crystal, space group, case, observed, functional, result
LaPb3, Pm-3m, -, "linear thermal expansion coefficient = 17.7 10⁻⁶/K (298 K, thermal expansion measured between 77 and 900 K)", PET-OMAD-S (machine-learned potential), lowest zone-center optical phonon frequency (negative if imaginary) 50.79 1/cm; mean linear expansion coefficient α at 300 K 25.41 ppm/°C; macroscopic Grüneisen parameter at 300 K 2.437; constant-pressure heat capacity at 300 K 104.52 J/(mol K); entropy at 298.15 K 230.28 J/(mol K)
LaB₂C₂, P4/mbm, -, -, PBEsol, lowest zone-center optical phonon frequency (negative if imaginary) 123.5 1/cm; mean linear expansion coefficient α at 300 K 4.837 ppm/°C; macroscopic Grüneisen parameter at 300 K 1.075; constant-pressure heat capacity at 300 K 73.15 J/(mol K); entropy at 298.15 K 66.35 J/(mol K)
AgMgPdSn, F-43m, -, -, PBEsol, lowest zone-center optical phonon frequency (negative if imaginary) 84.30 1/cm; mean linear expansion coefficient α at 300 K 21.06 ppm/°C; macroscopic Grüneisen parameter at 300 K 2.811; constant-pressure heat capacity at 300 K 101.92 J/(mol K); entropy at 298.15 K 171.36 J/(mol K)
Al₂GaN₂As, I4̄m2, -, -, PBEsol, lowest zone-center optical phonon frequency (negative if imaginary) 117.0 1/cm; mean linear expansion coefficient α at 300 K 3.188 ppm/°C; macroscopic Grüneisen parameter at 300 K 0.550; constant-pressure heat capacity at 300 K 117.54 J/(mol K); entropy at 298.15 K 122.34 J/(mol K)
AlMoB MAB phase, Cmcm, -, "linear thermal expansion coefficient = 9.5 10⁻⁶/K (polycrystal, 298 to 1573 K, push-rod dilatometry), standard entropy = 53.31 J/(mol K) (layered orthorhombic AlMoB, ceramic, 298 K, relaxation calorimetry)", PET-OMAD-S (machine-learned potential), lowest zone-center optical phonon frequency (negative if imaginary) 180.3 1/cm; mean linear expansion coefficient α at 300 K 7.237 ppm/°C; macroscopic Grüneisen parameter at 300 K 1.555; constant-pressure heat capacity at 300 K 58.32 J/(mol K); entropy at 298.15 K 52.02 J/(mol K)
SnPdMgLi, F4̄3m, -, -, PBEsol, lowest zone-center optical phonon frequency (negative if imaginary) 129.8 1/cm; mean linear expansion coefficient α at 300 K 17.27 ppm/°C; macroscopic Grüneisen parameter at 300 K 1.879; constant-pressure heat capacity at 300 K 94.80 J/(mol K); entropy at 298.15 K 128.52 J/(mol K)
2H-GaSb, -, -, "GaSb (F-43m): linear thermal expansion coefficient = 6.2 10⁻⁶/K, Grüneisen parameter = 0.75 (high-temperature value, thermal expansion), heat capacity = 11.6 cal/(mol K) (298 K, calorimetry); GaSb (cubic, F-43m): linear thermal expansion coefficient = 6.1 10⁻⁶/K (single crystal, 300 K); GaSb (zincblende, F-43m): linear thermal expansion coefficient = 6.3 10⁻⁶/K (293 K)", PBEsol, lowest zone-center optical phonon frequency (negative if imaginary) 38.03 1/cm; mean linear expansion coefficient α at 300 K 6.077 ppm/°C; α⊥c(300 K) 5.792 ppm/°C; CTE ∥ c at 300 K 6.645 ppm/°C; macroscopic Grüneisen parameter at 300 K 0.679; constant-pressure heat capacity at 300 K 47.78 J/(mol K)
C54 TiSi₂, -, at 12 gigapascals, "TiSi2 (Fddd) at ambient pressure: linear thermal expansion coefficient = 12.5 10⁻⁶/K, heat capacity = 65.49 J/(mol K) (298 K), standard entropy = 61.1 J/(mol K) (298.15 K)", PET-OMAD-S (machine-learned potential), lowest zone-center optical phonon frequency (negative if imaginary) 170.6 1/cm; mean linear expansion coefficient α at 300 K 8.030 ppm/°C; macroscopic Grüneisen parameter at 300 K 1.700; constant-pressure heat capacity at 300 K 62.94 J/(mol K); entropy at 298.15 K 55.65 J/(mol K)